Simulation summary

r2SCAN predicts that HfSi (space group Fm-3m) has an isotropically averaged linear thermal expansion coefficient (TEC) at room temperature of 7.035 ppm/°C, a thermodynamic Grüneisen parameter γth at room temperature of 1.348, a constant-pressure heat capacity (Cp) at room temperature of 45.12 J/(mol K) and a S_298.15 of 58.14 J/(mol K). PBEsol predicts that Ga2BiSb (space group P-4m2) has an isotropically averaged linear thermal expansion coefficient (TEC) at room temperature of 6.910 ppm/°C, a thermodynamic Grüneisen parameter γth at room temperature of 0.723, a constant-pressure heat capacity (Cp) at room temperature of 96.36 J/(mol K) and a S_298.15 of 167.88 J/(mol K). PBEsol predicts that Rh3MgIn2 (space group P-3m1) has an isotropically averaged linear thermal expansion coefficient (TEC) at room temperature of 9.964 ppm/°C, a thermodynamic Grüneisen parameter γth at room temperature of 1.952, a constant-pressure heat capacity (Cp) at room temperature of 144.18 J/(mol K) and a S_298.15 of 196.74 J/(mol K). r2SCAN gives zircon ScVO4 an isotropically averaged linear thermal expansion coefficient (TEC) at room temperature of 5.276 ppm/°C, a thermodynamic Grüneisen parameter γth at room temperature of 1.006, a constant-pressure heat capacity (Cp) at room temperature of 109.80 J/(mol K) and a S_298.15 of 107.40 J/(mol K). Experimentally, it has a linear thermal expansion coefficient of 3.9 10⁻⁶/K (zircon, along a, 293 to 1473 K, high-temperature XRD). PBEsol gives chalcopyrite MgSiAs2 (space group I-42d) an isotropically averaged linear thermal expansion coefficient (TEC) at room temperature of 2.882 ppm/°C, a thermodynamic Grüneisen parameter γth at room temperature of 0.337, a constant-pressure heat capacity (Cp) at room temperature of 89.12 J/(mol K) and a S_298.15 of 118.96 J/(mol K). PET-OMAD-S (machine-learned potential) gives K4CdAsP (space group R3m) an isotropically averaged linear thermal expansion coefficient (TEC) at room temperature of 32.73 ppm/°C, a basal-plane linear expansion coefficient α⊥ at room temperature of 20.51 ppm/°C, a linear expansion coefficient α∥c at room temperature of 57.17 ppm/°C, a thermodynamic Grüneisen parameter γth at room temperature of 1.391, a constant-pressure heat capacity (Cp) at room temperature of 176.40 J/(mol K) and a S_298.15 of 316.47 J/(mol K). r2SCAN predicts that A15 Nb3Pt (space group Pm-3n) has an isotropically averaged linear thermal expansion coefficient (TEC) at room temperature of 6.405 ppm/°C, a thermodynamic Grüneisen parameter γth at room temperature of 1.768, a constant-pressure heat capacity (Cp) at room temperature of 99.32 J/(mol K) and a S_298.15 of 145.08 J/(mol K). LDA predicts that LiAlSi (space group F-43m) has an isotropically averaged linear thermal expansion coefficient (TEC) at room temperature of 11.19 ppm/°C, a thermodynamic Grüneisen parameter γth at room temperature of 1.111, a constant-pressure heat capacity (Cp) at room temperature of 63.42 J/(mol K) and a S_298.15 of 60.06 J/(mol K). r2SCAN predicts that tetragonal PtS has an isotropically averaged linear thermal expansion coefficient (TEC) at room temperature of 3.903 ppm/°C, a thermodynamic Grüneisen parameter γth at room temperature of 0.831, a constant-pressure heat capacity (Cp) at room temperature of 43.32 J/(mol K) and a S_298.15 of 55.94 J/(mol K). Measurements on PtS (P42/mmc) find a heat capacity of 43.4 J/(mol K) (298.15 K) and a standard entropy of 55.06 J/(mol K) (298.15 K, third-law entropy from heat capacity). PBEsol predicts that TiNb2Al9 (space group P-3m1) has an isotropically averaged linear thermal expansion coefficient (TEC) at room temperature of 11.49 ppm/°C, a thermodynamic Grüneisen parameter γth at room temperature of 1.776, a constant-pressure heat capacity (Cp) at room temperature of 275.4 J/(mol K) and a S_298.15 of 293.5 J/(mol K). r2SCAN gives HgF2 (space group Fm-3m) an isotropically averaged linear thermal expansion coefficient (TEC) at room temperature of 18.97 ppm/°C, a thermodynamic Grüneisen parameter γth at room temperature of 2.293, a constant-pressure heat capacity (Cp) at room temperature of 71.49 J/(mol K) and a S_298.15 of 97.53 J/(mol K). PET-OMAD-S (machine-learned potential) predicts that rocksalt SrSe has an isotropically averaged linear thermal expansion coefficient (TEC) at room temperature of 18.06 ppm/°C, a thermodynamic Grüneisen parameter γth at room temperature of 1.673, a constant-pressure heat capacity (Cp) at room temperature of 49.86 J/(mol K) and a S_298.15 of 82.18 J/(mol K). PBEsol gives Sc3BSn (space group Pm-3m) an isotropically averaged linear thermal expansion coefficient (TEC) at room temperature of 8.890 ppm/°C, a thermodynamic Grüneisen parameter γth at room temperature of 1.289, a constant-pressure heat capacity (Cp) at room temperature of 109.20 J/(mol K) and a S_298.15 of 136.80 J/(mol K). r2SCAN gives NaCl-type ScS an isotropically averaged linear thermal expansion coefficient (TEC) at room temperature of 12.35 ppm/°C, a thermodynamic Grüneisen parameter γth at room temperature of 1.859, a constant-pressure heat capacity (Cp) at room temperature of 46.48 J/(mol K) and a S_298.15 of 52.96 J/(mol K). PET-OMAD-S (machine-learned potential) predicts that half-Heusler MgCuSb has an isotropically averaged linear thermal expansion coefficient (TEC) at room temperature of 17.54 ppm/°C, a thermodynamic Grüneisen parameter γth at room temperature of 1.782, a constant-pressure heat capacity (Cp) at room temperature of 72.96 J/(mol K) and a S_298.15 of 103.44 J/(mol K). r2SCAN predicts that ScTi (space group Pmma) has an isotropically averaged linear thermal expansion coefficient (TEC) at room temperature of 7.403 ppm/°C, a thermodynamic Grüneisen parameter γth at room temperature of 0.875, a constant-pressure heat capacity (Cp) at room temperature of 48.88 J/(mol K) and a S_298.15 of 63.36 J/(mol K). PET-OMAD-S (machine-learned potential) gives Li3ScPd4 (space group Im-3m) an isotropically averaged linear thermal expansion coefficient (TEC) at room temperature of 18.20 ppm/°C, a thermodynamic Grüneisen parameter γth at room temperature of 1.874, a constant-pressure heat capacity (Cp) at room temperature of 182.72 J/(mol K) and a S_298.15 of 243.60 J/(mol K). PET-OMAD-S (machine-learned potential) predicts that ordered TiPtSn0.5Si0.5 (space group P-4m2) has an isotropically averaged linear thermal expansion coefficient (TEC) at room temperature of 7.243 ppm/°C, a thermodynamic Grüneisen parameter γth at room temperature of 1.609, a constant-pressure heat capacity (Cp) at room temperature of 69.39 J/(mol K) and a S_298.15 of 90.15 J/(mol K). LDA gives CaMg3Te4 (space group Pm-3m) an isotropically averaged linear thermal expansion coefficient (TEC) at room temperature of 19.09 ppm/°C, a thermodynamic Grüneisen parameter γth at room temperature of 1.907, a constant-pressure heat capacity (Cp) at room temperature of 198.56 J/(mol K) and a S_298.15 of 324.24 J/(mol K). PBEsol predicts that rocksalt CaO has an isotropically averaged linear thermal expansion coefficient (TEC) at room temperature of 11.82 ppm/°C, a thermodynamic Grüneisen parameter γth at room temperature of 1.599, a constant-pressure heat capacity (Cp) at room temperature of 42.86 J/(mol K) and a S_298.15 of 40.08 J/(mol K). When CaO (Fm-3m) is measured, the linear thermal expansion coefficient is 13 10⁻⁶/K (ceramic, 298 to 673 K, 96.3% dense), the Grüneisen parameter is 1.19, the heat capacity is 42.8 J/(mol K) and the standard entropy is 38.1 J/(mol K) (lime, 298.15 K). r2SCAN gives RuPt3 (space group Pm-3m) an isotropically averaged linear thermal expansion coefficient (TEC) at room temperature of 8.577 ppm/°C, a thermodynamic Grüneisen parameter γth at room temperature of 2.658, a constant-pressure heat capacity (Cp) at room temperature of 102.24 J/(mol K) and a S_298.15 of 153.76 J/(mol K). r2SCAN predicts that Mg2CuAgSb2 (space group P-4m2) has an isotropically averaged linear thermal expansion coefficient (TEC) at room temperature of 16.43 ppm/°C, a thermodynamic Grüneisen parameter γth at room temperature of 1.866, a constant-pressure heat capacity (Cp) at room temperature of 147.54 J/(mol K) and a S_298.15 of 220.56 J/(mol K). PET-OMAD-S (machine-learned potential) gives Ir2B3 (space group P6_3/mmc) (remark: doubtful: differences from other cells or methods may come from unequal k-meshes, smearings or other settings) an isotropically averaged linear thermal expansion coefficient (TEC) at room temperature of 7.375 ppm/°C, a thermodynamic Grüneisen parameter γth at room temperature of 1.970 and a S_298.15 of 101.35 J/(mol K). PET-OMAD-S (machine-learned potential) predicts that VCr (space group Pm-3m) has an isotropically averaged linear thermal expansion coefficient (TEC) at room temperature of 8.816 ppm/°C, a thermodynamic Grüneisen parameter γth at room temperature of 1.766, a constant-pressure heat capacity (Cp) at room temperature of 45.56 J/(mol K) and a S_298.15 of 49.42 J/(mol K).